Computed values

cubic ordered Li₂Te₀.₇₅S₀.₂₅ (#221)
functional: DFT-PBEsol
ε∞ (isotropic average): 4.878
mean linear thermal expansivity at 300 K: 25.10 ppm/°C
Grüneisen parameter at 300 K: 1.263
heat capacity at constant pressure (300 K): 68.19 J/(mol K)
entropy (298.15 K): 82.59 J/(mol K)
polarization-averaged long-wavelength refractive index: 2.209

trigonal Al₆NP₅ (#157)
functional: PET-OMAD-S (machine-learned potential)
mean linear thermal expansivity at 300 K: 3.541 ppm/°C
Grüneisen parameter at 300 K: 0.550
heat capacity at constant pressure (300 K): 241.6 J/(mol K)
entropy (298.15 K): 243.5 J/(mol K)

rock-salt BrK, 3 GPa
functional: PET-OMAD-S (machine-learned potential)
mean linear thermal expansivity at 300 K: 20.73 ppm/°C
Grüneisen parameter at 300 K: 1.396
heat capacity at constant pressure (300 K): 49.82 J/(mol K)
entropy (298.15 K): 87.32 J/(mol K)
expt.: BrK (Fm-3m) at ambient pressure: linear thermal expansion coefficient 43 10⁻⁶/K (293 to 333 K), Grüneisen parameter 1.43 (adiabatic decompression), heat capacity 52.3 J/(mol K) (298 K); BrK (cubic, Fm-3m) at ambient pressure: standard entropy 95.9 J/(mol K) (298 K)

orthorhombic Li₂PtH₂ (lithium platinum hydride) (#71)
functional: r2SCAN, harmonic, at constant volume
isochoric heat capacity at 298 K from r2SCAN harmonic lattice dynamics: 81.5 J/(mol K)

Cs2InGaTe4 (I-42m)
functional: r2SCAN, harmonic
upper edge divided by lower edge of the lowest-frequency gap in the r2SCAN phonon spectrum (set to 1 without a gap): 1.07
E_ZPE (r2SCAN): 17.3 meV atom⁻¹
lattice vibrational entropy (r2SCAN, T = 298 K): 396.8 J/(mol K)

NaLiBa2H6 (Fm-3m)
functional: PET-MAD, harmonic (on a structure that the potential relaxed and DFT didn't)
upper-to-lower edge frequency ratio of the lowest phonon band gap (machine-learning potential, 1 if no gap): 1.85
zero-point energy from a machine-learned potential: 98.3 meV atom⁻¹
vibrational entropy at 298 K from a machine-learning potential: 167 J/(mol K)
MLIP harmonic CV(298 K): 151 J/(mol K)
octahedral rotation mode frequency from a machine-learning interatomic potential (negative values denote imaginary modes): 363 cm⁻¹

orthorhombic HfPdAu₂ intermetallic (#31), element: Au
functional: PBEsol, harmonic
ratio of upper to lower edge frequency of the lowest phonon band gap (PBEsol, 1 if no gap): 1
phonon zero-point energy (ZPE) with the PBEsol functional: 21.4 meV atom⁻¹
harmonic lattice entropy at 298 K from PBEsol phonons: 165.2 J/(mol K)
PBEsol gold phonon band center: 105 cm⁻¹
gold mean force constant ⟨F⟩ calculated with PBEsol: 142 N/m
PBEsol rms displacement of Au along one axis at 0 K: 0.0303 angstrom

trigonal GdAlWO₆ (gadolinium aluminum tungsten oxide) (#163)
functional: a learned potential, harmonic, at constant volume, on a structure that the potential relaxed and DFT didn't
MLIP harmonic CV(298 K): 162.0 J/(mol K)

Cs2LiLuCl6 (Fm-3m)
functional: PBEsol, harmonic
harmonic lattice entropy at 298 K from PBEsol phonons: 427 J/(mol K)
minimum phonon wavenumber over wave vectors that double the unit cell (DFT-PBEsol, negative when imaginary): 34 cm⁻¹
GGA-PBEsol frequency of the top Gamma-point phonon excluding the LO shift: 284 cm⁻¹
mean vibrational frequency calculated with the PBEsol functional: 125 cm⁻¹
phonon zero-point energy (ZPE) with the PBEsol functional: 23.3 meV atom⁻¹
ratio of upper to lower edge frequency of the lowest phonon band gap (PBEsol, 1 if no gap): 1.07

orthorhombic LiMg₂Pt₂ intermetallic (#71)
functional: PBEsol, harmonic
ratio of upper to lower edge frequency of the lowest phonon band gap (PBEsol, 1 if no gap): 1.12
phonon zero-point energy (ZPE) with the PBEsol functional: 37.8 meV atom⁻¹
harmonic lattice entropy at 298 K from PBEsol phonons: 162.0 J/(mol K)

hexagonal LiTaO₃ (lithium tantalum oxide) (#182)
functional: PET-OMAD-S (machine-learned potential)
entropy (298.15 K): 84.25 J/(mol K)
expt.: LiTaO3 (hexagonal, R3c): standard entropy 90 J/(mol K) (298 K)

cubic MgS (magnesium sulfide) (#216)
functional: PBEsol, quasi-harmonic to first order, at constant pressure, with the electrons' part, if any
isobaric heat capacity Cp at 300 K (PBEsol): 44.0 J/(mol K)
expt.: MgS (Fm-3m): heat capacity 45.6 J/(mol K) (298.15 K, evaluated compilation)

Ba2SrSi3O9 (P-1)
functional: a learned potential, quasi-harmonic to first order, at constant pressure, on a structure that the potential relaxed and DFT didn't
constant-pressure heat capacity at 300 K from a machine-learning potential: 262 J/(mol K)

cubic Li₂S, 20 GPa
functional: DFT-PBE
lowest ω_opt(Γ) (< 0 if imaginary): 504.2 cm⁻¹
mean linear thermal expansivity at 300 K: 6.967 ppm/°C
Grüneisen parameter at 300 K: 0.907
heat capacity at constant pressure (300 K): 53.94 J/(mol K)
entropy (298.15 K): 43.11 J/(mol K)
expt.: Li2S (Fm-3m) at ambient pressure: standard entropy 61 J/(mol K) (298 K)

defect chalcopyrite HgGa2S4 (I-4)
functional: PET-OMAD-S (machine-learned potential)
mean linear thermal expansivity at 300 K: 7.411 ppm/°C
Grüneisen parameter at 300 K: 0.511
heat capacity at constant pressure (300 K): 158.76 J/(mol K)
entropy (298.15 K): 227.57 J/(mol K)

B2 RuAl (Pm-3m), element: Ru
functional: PBEsol, harmonic
ratio of upper to lower edge frequency of the lowest phonon band gap (PBEsol, 1 if no gap): 1.32
phonon zero-point energy (ZPE) with the PBEsol functional: 44.3 meV atom⁻¹
harmonic lattice entropy at 298 K from PBEsol phonons: 50.2 J/(mol K)
PBEsol ruthenium phonon band center: 174 cm⁻¹
ruthenium mean force constant ⟨F⟩ calculated with PBEsol: 205 N/m
PBEsol rms displacement of Ru along one axis at 0 K: 0.033 angstrom